Calculated properties

wurtzite InN (space group P63mc) was studied in GGA-PBEsol, where its elastic stiffness constant C44 equals 47.59 GPa, its Poisson's ratio νH in the Hill approximation equals 0.324, its Vickers hardness (empirical model) equals 8.096 GPa, its isotropic aggregate VP equals 5.469 km/s, its polycrystalline shear wave velocity equals 2.790 km/s and its Debye temperature from elastic constants equals 373.0 K. Experiment gives it a Vickers hardness of 11.2 GPa and a Debye temperature of 660 K (wurtzite, calorimetric, calorimetry). Experiment gives InN (P63mc) a C44 of 55 GPa (film, grazing-incidence inelastic x-ray scattering). trigonal dibarium nitride (space group P-3m1, #164) was studied in r2SCAN+rVV10, where its density equals 4.62 g/cc, its energy of cohesion equals 3.72 eV atom⁻¹ and its D(EF) equals 0.60 per eV per atom.